Compound, Symmetry, Case, Theory, Remark, Result, observed
AlAg4Ba, P-6m2, -, DFT-r2SCAN, -, Re εr at 633 nm wavelength -13; imaginary part of the dielectric function at 633 nm 9.1, -
As33Ge32Te35 glass, -, -, r²SCAN with HSE06's shift, a learned potential made the glass, real part of the refractive index at 1550 nm 4.497, -
Sr3PtN2S2, Pm, -, DFT-r2SCAN, -, E_form -1.43 eV atom⁻¹, -
Ir7Ni, Fm-3m, -, "PBEsol+DMFT at 600 K with a fixed double counting, paramagnetic", -, DMFT bandgap Eg in the PM phase 0.0 eV; DMFT mass renormalization 1.18; coefficient of the T-linear electronic heat capacity per formula unit in DMFT 41.5 mJ/(mol K²); max. local √⟨m_z²⟩ (DMFT) 1.05 μ_B; maximum single-axis long-lived local moment of the paramagnetic phase from DMFT 0.33 μ_B, -
W(110) on SnO2(100) (rutile structure), -, -, r²SCAN+rVV10, the interface didn't stay intact; this method failed its lab check, interface separation energy 3.56 J m-2; metal–substrate work of adhesion Wa (not exceeding 2σ_metal) 3.56 J m-2; Young contact angle θY 95 degrees, -
CuRh5Mg2Si2, P4/mbm, -, DFT-r2SCAN, -, Cu quadrupolar coupling magnitude 2.04 MHz; highest NQR transition frequency for Cu 1.02 MHz; Vzz at the Si nucleus 1.63 ×10²¹ V/m²; electric field gradient asymmetry η at the silicon nucleus 0.55, -
Ni12NbSb3, P4/mmm, -, DFT-r2SCAN, -, E_form -0.13 eV atom⁻¹, -
GdI3, R-3, -, r²SCAN+rVV10 shifted to the HSE06 gap, -, index of refraction at 589 nm for light polarized perpendicular to the c-axis 2.10; RI at 589 nm (along c) 2.07, -
SrB2C, R-3m, -, "a learned potential, on a structure that the potential relaxed and DFT didn't", -, "mean atomic volume of the structure optimised with a machine-learned potential and not with DFT 13.00 Å³/atom; formation energy from a machine-learning potential on its own relaxed structure without DFT relaxation -0.165 eV atom⁻¹; ML-potential decomposition energy (negative if stable, structure relaxed by the potential and not by DFT) 219 meV atom⁻¹", -
LaYCo10, Pmmm, -, DFT-r2SCAN, -, density of electronic states at εF 0.67 per eV per atom, -
54ZnO–30GeO2–16SnO2 glass (mol%), -, -, r²SCAN+rVV10, a learned potential made the glass, volumetric mass density 5.41 g/cm³, -
Al13Co15, R-3, -, DFT-r2SCAN, -, crystal density 6.45 g/cm³; decomposition energy (negative if stable) 24 meV atom⁻¹; atomization energy per atom 4.67 eV atom⁻¹; DOS(EF) 0.46 per eV per atom, -
TmSm2Cs3Se6, C2/m, -, DFT-HSE06, 4f levels left out, computed Eg^dir 3.00 eV, -
Mn3VS8, P63mc, -, DFT-r2SCAN, -, nearest-neighbour bond length d(V–S) 2.31 Å; nearest-neighbour bond length d(Mn–S) 2.33 Å, -
K7BiO2, Cmmm, -, r²SCAN+rVV10, -, "n(K 3p) per atom summed over filled states 5.9; potassium 3p band centre (filled states only, valence band top at zero) -14.82 eV; n(Bi 6s) per atom summed over filled states 1.8; bismuth 6s band centre (filled states only, valence band top at zero) -9.27 eV; n(Bi 6p) per atom summed over filled states 4.6; bismuth 6p band centre (filled states only, valence band top at zero) -0.66 eV", -
AgYS2, Pnma, -, DFT-r2SCAN, -, effective mass of electrons 0.57 m0, -
C10H5IO3, P-1, -, r²SCAN+rVV10, -, E_form -0.17 eV atom⁻¹, -
IrCuF6, P-1, -, r²SCAN+U, -, energy above the convex hull 0.0 meV atom⁻¹; crystal density 6.27 g/cm³; ΔEf with SOC -1.777 eV atom⁻¹, -
AlAg5, Cmmm, -, HISS, -, computed band gap 0.00 eV, -
Ga3Ta/a-HfSiO4 stack, -, -, r²SCAN with HSE06 band edges, a learned potential made the glass; doubtful, ΦBp 4.577 eV, -
diamond cubic Si, -, Au_{Si}-H_{i}, DFT-r2SCAN, at or just beyond a band edge in HSE06, trap level Et − Ev (2+/1+) -0.18 eV, -
Al2MgAs2Se, Pmn21, -, DFT-HSE06, -, computed Eg^dir 2.24 eV; computed E_gap with SO coupling 2.15 eV, -
Rh2TeO6, P42/mnm, -, DFT-r2SCAN, -, modulus of hydrostatic compression 230 GPa, -
BeZnTe2, P-4m2, -, "an optimally tuned hybrid (PBE-based, with a spin-orbit correction)", -, "computed Eg,dir − Eg,fund (OT hybrid functional) 0.23 eV", -
"hexagonal Ti5Si3(0001) on top of fcc Cu(100), fit 4", -, -, r²SCAN+rVV10, -, work of separation per unit area 3.45 J m-2; minimum atom–atom distance between film and substrate 2.29 Å; work function difference (Ti5Si3 minus Cu) -1.71 eV, -
monoclinic As2Te3(100) on top of fluorite CaF2(111), -, -, r²SCAN+rVV10, -, work of separation per unit area 0.175 J m-2; minimum atom–atom distance between film and substrate 3.07 Å; interface dipole -0.0796 eV, -
MgSn2Bi2, Cmc21, -, MACE-MPA-0 (machine-learned potential), -, Voigt–Reuss–Hill shear modulus 8.59 GPa; Hill Young's modulus EH 23.53 GPa; ν (Hill average) 0.370; polycrystalline longitudinal sound velocity 2.350 km/s; transverse wave speed cT in a polycrystalline solid 1.067 km/s; Debye temperature from elastic wave velocities 115.4 K, -
SiC, P3m1, "B_{C} center, Wyck. 1b, frac. coords. 1/3 2/3 0.35", r²SCAN with HSE06 band edges, further charges may be stable, emission linewidth at 300 K for electron capture by the 0 charge state 0.36 eV, -
Tl3SbS3, Cm, on the lattice of In3SbS3, DFT-PBEsol, without LO-TO splitting, ω_max(Γ) 301 1/cm, "unstrained Tl3SbS3 (R3m): highest zone-centre phonon = 326 cm⁻¹ (powder, 77 K, infrared absorption)"
LuMg2SbO6, R3, -, "r²SCAN+U, scaled to measurement", -, Eem(Mn²⁺) from r²SCAN+U 1.82 eV, -
Sn3Ge3N8, Imm2, -, DFT-PBEsol, -, mh* (harmonic average over directions) 0.756 m0; Voigt–Reuss–Hill shear modulus 116.1 GPa; Hill Young's modulus EH 290.7 GPa; ν (Hill average) 0.253; calculated Vickers hardness (empirical relation) 17.53 GPa; polycrystalline longitudinal sound velocity 7.072 km/s, -
Cs2NaVO4, P21/m, -, DFT-HSE06, -, computed Eg^dir 5.67 eV; computed E_gap with SO coupling 5.58 eV, -